Ca$_{3}$PbPo$_{4}$ (#47) by r2SCAN+rVV10 → convex hull distance ΔE$_{hull}$ 14 meV atom⁻¹, E$_{coh}$ per atom 3.73 eV per atom, D$_{calc}$ 6.90 g/cc, DFT+SOC formation energy -1.171 eV per atom
RbNa2PS4 (P-421c) by r2SCAN+rVV10 → convex hull distance ΔE$_{hull}$ 0.0 meV atom⁻¹, E$_{coh}$ per atom 3.48 eV per atom, D$_{calc}$ 2.56 g/cc
CoTe$_{6}$O$_{13}$ (#2) by r2SCAN+U → convex hull distance ΔE$_{hull}$ 6 meV atom⁻¹, D$_{calc}$ 5.96 g/cc, DFT+SOC formation energy -1.164 eV per atom; vs measured: CoTe6O13 (R-3): formation enthalpy = -2213 kJ/mol, or -1.147 eV per atom (at 298 K, by acid-solution calorimetry)
Fr2US3 (C2/m) by r2SCAN+rVV10 → convex hull distance ΔE$_{hull}$ 0.0 meV atom⁻¹, D$_{calc}$ 6.39 g/cc
lorandite (TlAsS$_{2}$) by r2SCAN+rVV10 → convex hull distance ΔE$_{hull}$ 0.0 meV atom⁻¹, E$_{coh}$ per atom 3.22 eV per atom, D$_{calc}$ 5.54 g/cc, DFT+SOC formation energy -0.291 eV per atom; vs measured: density = 5.53 g/cm³ (lorandite, specific gravity of mineral)
Rb$_{2}$CuAs (#63) by r2SCAN+rVV10 → convex hull distance ΔE$_{hull}$ 0.0 meV atom⁻¹, E$_{coh}$ per atom 2.63 eV per atom, D$_{calc}$ 4.25 g/cc
Na$_{4}$PuO$_{4}$(OH)$_{3}$·2H$_{2}$O (#2) by r2SCAN → convex hull distance ΔE$_{hull}$ 0.0 meV atom⁻¹, E$_{coh}$ per atom 3.99 eV per atom, D$_{calc}$ 3.54 g/cc, DFT+SOC formation energy -1.659 eV per atom
IrNa3Cl6 (P2_1/c) by r2SCAN → convex hull distance ΔE$_{hull}$ 26 meV atom⁻¹, E$_{coh}$ per atom 3.34 eV per atom, D$_{calc}$ 3.54 g/cc, DFT+SOC formation energy -1.529 eV per atom
Fr$_{2}$NbOCl$_{5}$ (#107) by r2SCAN+rVV10 → convex hull distance ΔE$_{hull}$ 0.0 meV atom⁻¹, D$_{calc}$ 4.48 g/cc, DFT+SOC formation energy -2.177 eV per atom
C13H17BrCl2N2OPtS (P-1) by r2SCAN+rVV10 → convex hull distance ΔE$_{hull}$ 239 meV atom⁻¹, E$_{coh}$ per atom 4.53 eV per atom, D$_{calc}$ 2.39 g/cc, DFT+SOC formation energy -0.171 eV per atom
TlAg2ReBr8 (P2/m) by r2SCAN+rVV10 → convex hull distance ΔE$_{hull}$ 38 meV atom⁻¹, E$_{coh}$ per atom 2.85 eV per atom, D$_{calc}$ 6.07 g/cc, DFT+SOC formation energy -0.457 eV per atom
MgVO(PO$_{4}$) (#2) by r2SCAN+U → convex hull distance ΔE$_{hull}$ 40 meV atom⁻¹, D$_{calc}$ 3.47 g/cc
Sr8RhZn2 (C2/m) by r2SCAN+rVV10 → convex hull distance ΔE$_{hull}$ 90 meV atom⁻¹, E$_{coh}$ per atom 2.32 eV per atom, D$_{calc}$ 3.27 g/cc
Li$_{3}$Cd$_{2}$AuO$_{6}$ (#12) by r2SCAN → convex hull distance ΔE$_{hull}$ 43 meV atom⁻¹, E$_{coh}$ per atom 3.53 eV per atom, D$_{calc}$ 6.72 g/cc, DFT+SOC formation energy -1.271 eV per atom
C$_{8}$H$_{9}$NO (#2) by r2SCAN+rVV10 → convex hull distance ΔE$_{hull}$ 142 meV atom⁻¹, E$_{coh}$ per atom 4.93 eV per atom, D$_{calc}$ 1.35 g/cc
Ra$_{2}$BeSb$_{2}$ (#72) by r2SCAN+rVV10 → convex hull distance ΔE$_{hull}$ 36 meV atom⁻¹, E$_{coh}$ per atom 3.41 eV per atom, D$_{calc}$ 6.48 g/cc, DFT+SOC formation energy -0.844 eV per atom
C$_{4}$H$_{8}$N$_{3}$O$_{3}$P (#4) by r2SCAN+rVV10 → convex hull distance ΔE$_{hull}$ 176 meV atom⁻¹, E$_{coh}$ per atom 4.58 eV per atom, D$_{calc}$ 1.69 g/cc
K2NbO2F3 (Pnma) by r2SCAN → convex hull distance ΔE$_{hull}$ 0.0 meV atom⁻¹, E$_{coh}$ per atom 5.16 eV per atom, D$_{calc}$ 3.36 g/cc
La$_{2}$CuInSe$_{5}$ (#62) by r2SCAN → convex hull distance ΔE$_{hull}$ 0.0 meV atom⁻¹, E$_{coh}$ per atom 4.53 eV per atom, D$_{calc}$ 6.40 g/cc
UMg2Ag3Se6 (C2/m) by r2SCAN → convex hull distance ΔE$_{hull}$ 24 meV atom⁻¹, E$_{coh}$ per atom 3.64 eV per atom, D$_{calc}$ 6.73 g/cc, DFT+SOC formation energy -0.925 eV per atom
KNa$_{2}$AcBr$_{6}$ (#146) by r2SCAN+rVV10 → convex hull distance ΔE$_{hull}$ 70 meV atom⁻¹, E$_{coh}$ per atom 3.60 eV per atom, D$_{calc}$ 3.84 g/cc, DFT+SOC formation energy -2.007 eV per atom
Ba4InIrO8 (Cmmm) by r2SCAN → convex hull distance ΔE$_{hull}$ 0.0 meV atom⁻¹, E$_{coh}$ per atom 5.22 eV per atom, D$_{calc}$ 7.13 g/cc, DFT+SOC formation energy -2.346 eV per atom
SrGa2NpBr8 (P2/m) by r2SCAN+rVV10 → convex hull distance ΔE$_{hull}$ 165 meV atom⁻¹, E$_{coh}$ per atom 3.47 eV per atom, D$_{calc}$ 4.35 g/cc
cubic GeTe by r2SCAN+rVV10 → convex hull distance ΔE$_{hull}$ 49 meV atom⁻¹, E$_{coh}$ per atom 3.30 eV per atom, D$_{calc}$ 6.33 g/cc, DFT+SOC formation energy -0.011 eV per atom; vs measured: density = 5.97 g/cm³ (NaCl type, solid at the melting point); GeTe (R3m): cohesive energy = 589 kJ/mol, or 3.05 eV per atom (heats of formation), formation enthalpy = -33.4 kJ/mol (298 K)
Na$_{2}$BaCuV$_{2}$O$_{8}$ (#15) by r2SCAN+U → convex hull distance ΔE$_{hull}$ 0.0 meV atom⁻¹, D$_{calc}$ 4.24 g/cc
Zn$_{2}$P$_{2}$S$_{7}$ (#5) by r2SCAN → convex hull distance ΔE$_{hull}$ 9 meV atom⁻¹, E$_{coh}$ per atom 3.26 eV per atom, D$_{calc}$ 2.90 g/cc
CoFeAlO$_{4}$ (#76) by r2SCAN+U → convex hull distance ΔE$_{hull}$ 67 meV atom⁻¹, D$_{calc}$ 4.84 g/cc
Ra$_{2}$AuInO$_{4}$ (#123) by r2SCAN → convex hull distance ΔE$_{hull}$ 0.0 meV atom⁻¹, E$_{coh}$ per atom 4.54 eV per atom, D$_{calc}$ 9.01 g/cc, DFT+SOC formation energy -2.026 eV per atom
Tl2VSe2F (P21/m) by r2SCAN → convex hull distance ΔE$_{hull}$ 110 meV atom⁻¹, E$_{coh}$ per atom 3.60 eV per atom, D$_{calc}$ 7.65 g/cc, DFT+SOC formation energy -1.083 eV per atom
CsTiON (#29) by r2SCAN → convex hull distance ΔE$_{hull}$ 11 meV atom⁻¹, E$_{coh}$ per atom 5.25 eV per atom, D$_{calc}$ 4.56 g/cc
Rb$_{2}$BaMo$_{2}$O$_{8}$ (#166) by r2SCAN → convex hull distance ΔE$_{hull}$ 0.0 meV atom⁻¹, E$_{coh}$ per atom 5.39 eV per atom, D$_{calc}$ 4.41 g/cc
BaNpMoO$_{6}$ (#149) by r2SCAN → convex hull distance ΔE$_{hull}$ 189 meV atom⁻¹, E$_{coh}$ per atom 6.11 eV per atom, D$_{calc}$ 6.22 g/cc, DFT+SOC formation energy -2.885 eV per atom